[r2SCAN+rVV10, harmonic, at constant volume] Ni2 S3 Te1 (R-3m, #166): harmonic vibrational heat capacity at 298 K calculated with r2SCAN = 133.8 J/(mol K)
[DFT (r2SCAN)] Cu2(PO4)(OH) (copper hydroxyphosphate) (P2_1/c, #14): entropy of lattice vibrations at 50 K = 12.6 J/(mol K), entropy of lattice vibrations at 100 K = 42.3 J/(mol K), entropy of lattice vibrations at 200 K = 101.7 J/(mol K), entropy of lattice vibrations at 298 K = 153.0 J/(mol K), entropy of lattice vibrations at 600 K = 271.8 J/(mol K), entropy of lattice vibrations at 1000 K = 373.5 J/(mol K); vs lab value: Cu2(PO4)(OH) (Pnnm): standard entropy = 167.6 J/(mol K) (powder, 298.15 K, relaxation calorimetry 2-300 K)
[DFT (r2SCAN)] PuGa3 (P63/mmc): E_hull = 0.0 meV/atom, E_coh = 3.41 eV/atom, total DOS at the Fermi energy = 0.67 per eV per atom, Sommerfeld constant without mass enhancement = 6.32 mJ/(mol K²), D_calc = 9.65 g cm⁻³, SOC-corrected formation energy = -0.466 eV/atom; vs lab value: Sommerfeld coefficient = 220 mJ/(mol K²) (by specific heat measurements), density = 9.48 g/cm³ (Ni3Sn type, X-ray)
[PBEsol+DMFT] A15 trichromium silicide (Cr3Si): linear specific heat coefficient γ = 8.288 mJ/(mol K²)
[DFT (r2SCAN)] Au2 Ge4 Nb1 Zr1 (P4mm, #99): E_hull = 109 meV/atom, E_coh = 4.60 eV/atom, total DOS at the Fermi energy = 0.25 per eV per atom, Sommerfeld constant without mass enhancement = 4.80 mJ/(mol K²), D_calc = 10.26 g cm⁻³, SOC-corrected formation energy = -0.293 eV/atom
[DFT (r2SCAN)] Ir1 Mn1 Zr2 (P4/mmm, #123): E_hull = 134 meV/atom, E_coh = 5.91 eV/atom, total DOS at the Fermi energy = 0.84 per eV per atom, Sommerfeld constant without mass enhancement = 7.88 mJ/(mol K²), D_calc = 9.98 g cm⁻³, SOC-corrected formation energy = -0.480 eV/atom
[DFT (r2SCAN)] Fe1 Ir2 Si1 (Cmcm, #63): E_hull = 95 meV/atom, E_coh = 6.29 eV/atom, total DOS at the Fermi energy = 0.43 per eV per atom, Sommerfeld constant without mass enhancement = 4.08 mJ/(mol K²), D_calc = 14.4 g cm⁻³, SOC-corrected formation energy = -0.375 eV/atom
[r2SCAN+rVV10] rock-salt LaSb (Fm-3m): entropy of lattice vibrations at 50 K = 13.2 J/(mol K), entropy of lattice vibrations at 100 K = 36.8 J/(mol K), entropy of lattice vibrations at 200 K = 67.8 J/(mol K), entropy of lattice vibrations at 298 K = 87.0 J/(mol K), entropy of lattice vibrations at 600 K = 121.6 J/(mol K), entropy of lattice vibrations at 1000 K = 147.0 J/(mol K)
[PBEsol+DMFT] RuNi2Cu (R3m), (11-20) surface, 3.8 Å film: linear specific heat coefficient γ = 40.16 mJ/(mol K²)
[DFT (r2SCAN)] Mg4Cu3AgSb4 (P-43m): average linear thermal expansion coefficient at 300 K = 16.12 ppm/K, Grüneisen coefficient at a temperature of 300 K = 1.828, molar heat capacity at constant pressure and 300 K = 293.5 J/(mol K), third-law entropy at 298.15 K = 425.5 J/(mol K)
[PBEsol+DMFT] Au1 Ni1, (001) slab, approximately 14 Å thick, with Ag on the outermost Au sites: linear specific heat coefficient γ = 15.772 mJ/(mol K²)
[DFT (r2SCAN)] Hf1 Mo1 Pt1 Ti1 (F-43m, #216): E_hull = 52 meV/atom, E_coh = 6.25 eV/atom, total DOS at the Fermi energy = 0.37 per eV per atom, Sommerfeld constant without mass enhancement = 3.52 mJ/(mol K²), D_calc = 12.94 g cm⁻³, SOC-corrected formation energy = -0.664 eV/atom